Crystal & Space group & System & measured & Method & Remark & Result \\
\hline
Na2AlO2 & R-3m & wavelength: 633, thickness: 10 & - & DFT (PBEsol) & - & lowest principal plasma energy 0.22 eV; E$_{p}$,mid/E$_{p}$,max of the three principal plasma energies 1; spectral width of the transparent region above the lowest plasmon frequency 4.54 eV; 633 nm reflectivity 66 %; plasmonic figure of merit −ε′/ε″ at 633 nm 0.00; lightness in CIE L*a*b* colour space 83 \\
Hg$_{2}$GeO$_{4}$ & Fddd, orthorhombic & two-dimensional crystal, 2 layers & - & PBE+D3(BJ) & doubtful & cleavage energy E$_{cl}$ 0.69 J/m^2 \\
intermetallic PtCu$_{3}$ & Pm$\bar{3}$m, cubic & - & - & DFT (PBEsol) & - & intraband plasma frequency ω$_{p}$ (isotropic average) 6.620 eV; direction-averaged ρλ 8.597 10⁻¹⁶ Ω m² \\
CaGd₂NTl & Imma & - & - & DFT (r2SCAN) & - & crystallographic density D$_{x}$ 8.19 g/cm3; formation energy with respect to competing phases 12 meV per atom; cohesive energy 4.38 eV per atom; density of states at the Fermi level 0.09 per eV per atom \\
MnP-type platinum silicide & - & - & volume 14.79 Å³/atom (diffraction) & DFT (r2SCAN) & - & V/N 15.1 Å³ per atom \\
CrNbS4 & Cmmm & -2% uniaxial strain along [001] & - & DFT (PBEsol) & - & V/N 18.1 Å³ per atom \\
cotunnite-type SnCl2 & Pnma & - & - & r2SCAN+rVV10 & - & net spin moment 0.00 μB per atom \\
α-lithium gallate & R$\bar{3}$m, rhombohedral & - & LiGaO2 (orthorhombic, Pna21): density 4.17 g/cm³ (single crystal) & DFT (r2SCAN) & - & crystallographic density D$_{x}$ 5.13 g/cm3; formation energy with respect to competing phases 38 meV per atom; cohesive energy 4.70 eV per atom \\
lithium copper antimonide (Li$_{2}$CuSb) & F$\bar{4}$3m, cubic & - & - & GW (G0W0@PBE) & - & calculated band-gap energy 0.71 eV \\
gadolinium manganese iron carbide (Gd$_{2}$MnFeC$_{4}$) & Pmc2$_{1}$, orthorhombic & - & - & DFT (r2SCAN) & - & calculated band-gap energy 0.00 eV \\
Sc4Sb2O & I4/mmm & - & - & DFT (PBE) & - & net spin moment 0.00 μB per atom \\
Na$_{3}$MoO$_{4}$Cl & P$\bar{4}$3m, cubic & - & - & DFT (r2SCAN) & - & optical dielectric constant 2.57; minimum optical vibrational frequency -15 1/cm; highest phonon frequency at Γ with the non-analytical term correction 912 1/cm \\
PbF2 & P-62m & - & PbF2 (phase not stated): density 8.2 g/cm³, cohesive energy 3.51 eV per atom (heats of formation) & DFT (r2SCAN) & - & crystallographic density D$_{x}$ 8.75 g/cm3; cohesive energy 4.06 eV per atom \\
rock-salt lithium fluoride & - & - & - & GLLB-SC & doubtful: the pseudopotential, basis or grid may have caused an error & hole eff. mass (directional harmonic avg.) 1.481 m0 \\
TaW & Pm-3m & - & - & DFT (PBE) & - & E$_{f}$ -0.09 eV per atom \\
barium manganese fluoride & Cmc2$_{1}$, orthorhombic & - & ordered moment 4.8 μB (for Mn, neutron diffraction) & r2SCAN+rVV10 & - & maximum atomic magnetic moment μ$_{max}$ 4.15 Bohr magnetons; spontaneous magnetization 0.00 T; E(lowest non-FM order) − E(FM) -26 meV per magnetic atom \\
Ba$_{4}$As$_{2}$O & I4mm, tetragonal & - & - & hybrid DFT (HSE06) & - & calculated lowest direct bandgap 1.26 eV; crystallographic density D$_{x}$ 5.15 g/cm3; formation energy with respect to competing phases -15 meV per atom \\
tantalum niobium carbide (TaNbC$_{2}$) & P$\bar{6}$m2, hexagonal & - & - & PET-MAD-S 1.6 (machine-learned potential) & without LO-TO splitting & highest phonon wavenumber at q = 0 (without LO–TO splitting) 694 1/cm \\
Sn$_{2}$GeSe$_{6}$ & C2/m, monoclinic & two-dimensional crystal, 2 layers & - & PBE+D3(BJ) & - & cleavage energy E$_{cl}$ 0.37 J/m^2 \\
pyrite-type PtP2 & Pa-3 & - & - & DD-r2SCANH with spin-orbit coupling & - & minimum direct energy gap less the fundamental gap with the dielectric-dependent hybrid DD-r²SCANH 0.39 eV \\
1T-platinum diselenide & P$\bar{3}$m1, trigonal & two-dimensional crystal, 2 layers & - & PBE+D3(BJ) & - & cleavage energy E$_{cl}$ 0.71 J/m^2 \\
zinc-blende aluminum arsenide & F$\bar{4}$3m, cubic & at 4 GPa & AlAs (F-43m) at ambient pressure: longitudinal speed of sound 5.7 km/s (approximate, derived from GaAs/AlAs superlattice line frequencies with elastic model, along growth axis, Raman folded acoustic phonons); AlAs (sphalerite, F-43m) at ambient pressure: Debye temperature 417 K; AlAs (zinc blende, F-43m) at ambient pressure: C44 57.2 GPa (300 K); AlAs (zincblende, F-43m) at ambient pressure: Poisson's ratio 0.26 & DFT (PBEsol) & - & elastic stiffness constant C$_{44}$ 52.73 GPa; ν (Hill average) 0.306; v$_{L}$ (polycrystal) 6.042 km/s; shear sound speed (polycrystalline) 3.195 km/s; elastic Debye temperature θ$_{D}$ 380.7 K \\
rubidium copper antimonide (Rb$_{2}$CuSb) & Cmcm, orthorhombic & - & - & r2SCAN+rVV10 & - & V/N 35.2 Å³ per atom \\
Hg₂I₆Pd & P1̄ & - & - & vdW-DF3-opt2 & - & V/N 36.6 Å³ per atom \\
potassium zinc arsenide (KZnAs) & P6$_{3}$/mmc, hexagonal & - & - & PET-OMAD-S (machine-learned potential) & - & G$_{Hill}$ 23.06 GPa; VRH Young's modulus 57.03 GPa; elastic stiffness constant C$_{11}$ 100.6 GPa; elastic stiffness constant C$_{12}$ 32.25 GPa; elastic stiffness constant C$_{13}$ 12.29 GPa; elastic stiffness constant C$_{33}$ 44.05 GPa \\
nickel iron oxide (NiFe$_{4}$O$_{8}$) & C2/m, monoclinic & - & - & r2SCAN+U & - & crystallographic density D$_{x}$ 4.88 g/cm3; density of states at the Fermi level 0.207 per eV per atom \\
CdHgSSe & P3m1, trigonal & - & - & DFT (PBEsol) & - & elastic stiffness constant C$_{44}$ 12.74 GPa; ν (Hill average) 0.376; v$_{L}$ (polycrystal) 3.393 km/s; shear sound speed (polycrystalline) 1.512 km/s; elastic Debye temperature θ$_{D}$ 169.5 K \\
LiTaF6 & R-3 & - & - & DFT (r2SCAN) & - & crystallographic density D$_{x}$ 4.70 g/cm3; formation energy with respect to competing phases -75 meV per atom; cohesive energy 5.34 eV per atom \\
gold(I) chloride & P4$_{2}$/ncm, tetragonal & - & - & r2SCAN+rVV10 & - & net spin moment 0.00 μB per atom \\
Pb$_{3}$STe$_{2}$ & P$\bar{3}$m1, trigonal & - & - & DFT (PBEsol) & - & lattice constant a 4.427 angstrom; cell length c 10.83 angstrom; crystallographic density D$_{x}$ 8.212 g/cm3; ⟨d$_{NN}$⟩ 3.095 angstrom \\
1T-vanadium disulfide & - & two-dimensional crystal, 4 layers & - & DFT-LDA & - & cleavage energy E$_{cl}$ 0.31 J/m^2 \\
Ga$_{2}$Al$_{3}$P$_{3}$As$_{2}$ & Cm, monoclinic & - & - & DFT (PBE) & - & calculated minimum direct energy gap 1.728 eV \\